{"formula": "B5N2P2As", "sg": "I-4m2", "xc": "PET-OMat-S (machine-learned potential)", "elastic constant C44 [GPa]": 175.4, "Poisson's ratio (Hill average)": 0.173, "Vickers hardness (empirical estimate) [GPa]": 24.15, "longitudinal speed of sound in a polycrystal [km/s]": 10.41, "transverse speed of sound in a polycrystal [km/s]": 6.545, "elastic Debye temperature [K]": 1005}
{"formula": "zircon-type scandium vanadate", "xc": "PET-MAD-S 1.6 (machine-learned potential)", "elastic constant C44 [GPa]": 34.19, "Poisson's ratio (Hill average)": 0.349, "longitudinal speed of sound in a polycrystal [km/s]": 7.704, "transverse speed of sound in a polycrystal [km/s]": 3.710, "elastic Debye temperature [K]": 546.0}
{"formula": "HgAg2SiTe4", "sg": "I-42m", "xc": "PBEsol", "elastic constant C44 [GPa]": 21.25, "Poisson's ratio (Hill average)": 0.362, "longitudinal speed of sound in a polycrystal [km/s]": 3.239, "transverse speed of sound in a polycrystal [km/s]": 1.507, "elastic Debye temperature [K]": 161.6}
{"formula": "Ta5AlC2", "sg": "P-6m2", "xc": "PET-OMAD-S (machine-learned potential)", "elastic constant C44 [GPa]": 29.04, "Poisson's ratio (Hill average)": 0.390, "longitudinal speed of sound in a polycrystal [km/s]": 4.406, "transverse speed of sound in a polycrystal [km/s]": 1.870, "elastic Debye temperature [K]": 258.1}
{"formula": "NbIr3", "sg": "P63/mmc", "xc": "PET-OMAD-S (machine-learned potential)", "elastic constant C44 [GPa]": 147.8, "Poisson's ratio (Hill average)": 0.276, "longitudinal speed of sound in a polycrystal [km/s]": 5.351, "transverse speed of sound in a polycrystal [km/s]": 2.976, "elastic Debye temperature [K]": 403.8}
{"formula": "HgIn4P4S", "sg": "R3m", "xc": "PET-OMat-S (machine-learned potential)", "elastic constant C44 [GPa]": 24.60, "Poisson's ratio (Hill average)": 0.286, "longitudinal speed of sound in a polycrystal [km/s]": 4.282, "transverse speed of sound in a polycrystal [km/s]": 2.343, "elastic Debye temperature [K]": 260.7}
{"formula": "bcc sodium", "xc": "rev-vdW-DF2", "remark": "from a calculation that gave no moduli", "elastic constant C44 [GPa]": 5.9, "elastic constant C66 [GPa]": 5.9, "observed": "C44 4.3 GPa (bcc, single crystal)"}
{"formula": "HfZnNi", "sg": "#107", "xc": "PET-OMat-S (machine-learned potential)", "elastic constant C44 [GPa]": 43.14, "Poisson's ratio (Hill average)": 0.379, "longitudinal speed of sound in a polycrystal [km/s]": 3.996, "transverse speed of sound in a polycrystal [km/s]": 1.765, "elastic Debye temperature [K]": 238.6}
{"formula": "GeSiS4", "sg": "#82", "xc": "PET-MAD-S 1.6 (machine-learned potential)", "elastic constant C44 [GPa]": 30.72, "Poisson's ratio (Hill average)": 0.225, "longitudinal speed of sound in a polycrystal [km/s]": 4.375, "transverse speed of sound in a polycrystal [km/s]": 2.605, "elastic Debye temperature [K]": 300.5}
{"formula": "half-Heusler ZrIrSb", "xc": "PBEsol", "elastic constant C44 [GPa]": 78.19, "Poisson's ratio (Hill average)": 0.303, "longitudinal speed of sound in a polycrystal [km/s]": 4.956, "transverse speed of sound in a polycrystal [km/s]": 2.636, "elastic Debye temperature [K]": 319.0, "observed": "longitudinal speed of sound 4.479 km/s (polycrystal, 97% dense, 295 K, ultrasonic measurement), transverse speed of sound 2.486 km/s (polycrystal, 97% dense, 295 K, ultrasonic measurement), Debye temperature 297 K (polycrystal, 97% dense, from elastic constants, from ultrasonic sound speeds)"}
{"formula": "body-centered cubic lithium", "xc": "LAK", "remark": "from a calculation that gave no moduli", "elastic constant C44 [GPa]": 11.2, "elastic constant C66 [GPa]": 11.2, "observed": "C44 10.8 GPa (bcc, single crystal, 78 K, adiabatic)"}
{"formula": "CaPdPO6", "sg": "P312", "case": "on the lattice of BaPdPO6", "xc": "SevenNet-0 (machine-learned potential)", "elastic constant C44 [GPa]": 4.93, "Poisson's ratio (Hill average)": 0.331}
{"formula": "RbK2LaI6", "sg": "#146", "xc": "MACE-MPA-0 (machine-learned potential)", "elastic constant C44 [GPa]": 3.51, "Poisson's ratio (Hill average)": 0.374, "longitudinal speed of sound in a polycrystal [km/s]": 1.923, "transverse speed of sound in a polycrystal [km/s]": 0.864, "elastic Debye temperature [K]": 77.14}
{"formula": "TiTaRu2Si4", "sg": "#99", "xc": "PET-OMat-S (machine-learned potential)", "elastic constant C44 [GPa]": 88.86, "Poisson's ratio (Hill average)": 0.239, "longitudinal speed of sound in a polycrystal [km/s]": 5.750, "transverse speed of sound in a polycrystal [km/s]": 3.369, "elastic Debye temperature [K]": 451.6}
{"formula": "CsAgTe", "sg": "#129", "xc": "PET-OMAD-S (machine-learned potential)", "elastic constant C44 [GPa]": 5.85, "Poisson's ratio (Hill average)": 0.292, "longitudinal speed of sound in a polycrystal [km/s]": 2.281, "transverse speed of sound in a polycrystal [km/s]": 1.237, "elastic Debye temperature [K]": 127.2}
{"formula": "In2Ga5P3As4", "sg": "#160", "xc": "PET-OMAD-S (machine-learned potential)", "elastic constant C44 [GPa]": 29.37, "Poisson's ratio (Hill average)": 0.279, "Vickers hardness (empirical estimate) [GPa]": 5.110, "longitudinal speed of sound in a polycrystal [km/s]": 4.709, "transverse speed of sound in a polycrystal [km/s]": 2.606, "elastic Debye temperature [K]": 303.5}